With PBEsol, we obtain for NiAs-type CuSn (remark: without LO-TO splitting) an ω_max(Γ) of 234 1/cm. Calculations on Ba₂GeP₂ (#14) with r²SCAN+rVV10 (remark: without LO-TO splitting) yield an ω_max(Γ) of 368 1/cm. Calculations on GaLi (#227) (biaxially strained by -1% in the (001) plane) with PBE (remark: without LO-TO splitting) yield an ω_max(Γ) of 348 1/cm. With PBEsol, we obtain for Ag2SiO3 (Cmcm) (remark: without LO-TO splitting) an ω_max(Γ) of 1077 1/cm. Calculations on beta1-Cu3Al (Fm-3m) (+2.4% biaxial strain in the (001) plane, other dimensions held) with PBEsol (remark: without LO-TO splitting) yield an ω_max(Γ) of 272 1/cm. In the lab, unstrained GaAs (F-43m) shows a highest zone-centre phonon of 267.5 cm⁻¹ (zone-centre TO phonon). Calculations on zinc-blende GaAs (F-43m) (+2.4% uniaxial strain along [110]) with PBEsol (remark: without LO-TO splitting) yield an ω_max(Γ) of 267 1/cm. With CHGNet 0.3.0 (machine-learned potential), we obtain for ordered Sc₀.₇₅Al₀.₂₅N (#65) (under uniaxial strain of +2% in the [001] direction, other dimensions fixed) (remark: without LO-TO splitting) an ω_max(Γ) of 638 1/cm. With PBEsol, we obtain for NbSiC₂ (#186) (remark: without LO-TO splitting) an ω_max(Γ) of 707 1/cm. With r²SCAN+rVV10, we obtain for LaRa₂I₂Br₅ (#11) (remark: without LO-TO splitting) an ω_max(Γ) of 153 1/cm. With PBE, we obtain for δ-titanium hydride (#225) (pressurized to 4 GPa) (remark: without LO-TO splitting) an ω_max(Γ) of 1321 1/cm. Experiment gives PdO (P42/mmc) a highest zone-centre phonon of 651 cm⁻¹ (single crystal, polarized Raman scattering). With PBEsol, we obtain for tetragonal palladium oxide (#131) (remark: without LO-TO splitting) an ω_max(Γ) of 600 1/cm. Calculations on half-Heusler CdLiN (#216) with PET-OMAD-S (machine-learned potential) (remark: without LO-TO splitting) yield an ω_max(Γ) of 334 1/cm. With PBE, we obtain for NbHfC₂ (#123) (remark: without LO-TO splitting) an ω_max(Γ) of 622 1/cm. Calculations on LaICl₂ (#11) with r²SCAN+rVV10 (remark: without LO-TO splitting) yield an ω_max(Γ) of 239 1/cm. Calculations on ordered In₀.₅Ga₀.₅Sb (#156) with PBEsol+D3 (remark: without LO-TO splitting) yield an ω_max(Γ) of 215 1/cm. With PBEsol, we obtain for Cd2HgS2Se (I-4m2) (remark: without LO-TO splitting) an ω_max(Γ) of 274 1/cm. With HSE06, we obtain for Ti₆Cs₂O₁₃ (#12) (remark: without LO-TO splitting) an ω_max(Γ) of 909 1/cm. Calculations on HfZn3 (Fm-3m) with LDA (remark: without LO-TO splitting) yield an ω_max(Γ) of 216 1/cm. With r2SCAN, we obtain for BePbGeO₄ (#82) (remark: without LO-TO splitting) an ω_max(Γ) of 832 1/cm. In the lab, LiNO3 (R-3c) shows a highest zone-centre phonon of 1385 cm⁻¹ (single crystal, polarized Raman spectroscopy). With r²SCAN+rVV10, we obtain for lithium nitrate (LiNO₃) (#167) (remark: without LO-TO splitting) an ω_max(Γ) of 1407 1/cm. With r2SCAN, we obtain for B2 ZrRu (Pm-3m) (remark: without LO-TO splitting) an ω_max(Γ) of 188 1/cm. With r²SCAN+rVV10, we obtain for sodium tantalate (NaTaO₃) (#161) (remark: without LO-TO splitting) an ω_max(Γ) of 959 1/cm. Calculations on potassium nitrate (KNO₃) (#160) with PBEsol (remark: without LO-TO splitting) yield an ω_max(Γ) of 1365 1/cm. Calculations on ordered Ta₀.₅Nb₀.₅ (#129) with PET-OMAD-S (machine-learned potential) (remark: without LO-TO splitting) yield an ω_max(Γ) of 200 1/cm. When In3P2Sb (alloy, F-43m) is measured, the highest zone-centre phonon is 295 cm⁻¹ (film, room-temperature Raman scattering). With PBEsol, we obtain for In₃P₂Sb (#119) (remark: without LO-TO splitting) an ω_max(Γ) of 300 1/cm. In experiments on unstrained ZnS (F-43m), the highest zone-centre phonon is 277 cm⁻¹ (Raman scattering at room temperature). With PBEsol, we obtain for zinc blende ZnS (#216) (-1.5% strain applied along the [001] axis) (remark: without LO-TO splitting) an ω_max(Γ) of 283 1/cm. In experiments on Cs2WCl6 (Fm-3m), the highest zone-centre phonon is 345 cm⁻¹ (powder, Raman). Calculations on vacancy-ordered double perovskite cesium hexachlorotungstate(IV) (#225) with PBEsol (remark: without LO-TO splitting) yield an ω_max(Γ) of 341 1/cm. Calculations on LuLiO₂ (#141) with r2SCAN (remark: without LO-TO splitting) yield an ω_max(Γ) of 514 1/cm. With r2SCAN, we obtain for WMoSi (F-43m) (remark: without LO-TO splitting) an ω_max(Γ) of 263 1/cm. Calculations on B2 TcTi with PBEsol (remark: without LO-TO splitting) yield an ω_max(Γ) of 274 1/cm. With PET-MAD-S 1.6 (machine-learned potential), we obtain for full-Heusler Pd₂LiGe (-1% strain applied along the [001] axis) (remark: without LO-TO splitting) an ω_max(Γ) of 395 1/cm. Calculations on B2 cobalt aluminide (#221) (+0.75% strain applied along the [110] axis) with EAM (force field) (remark: without LO-TO splitting) yield an ω_max(Γ) of 378 1/cm.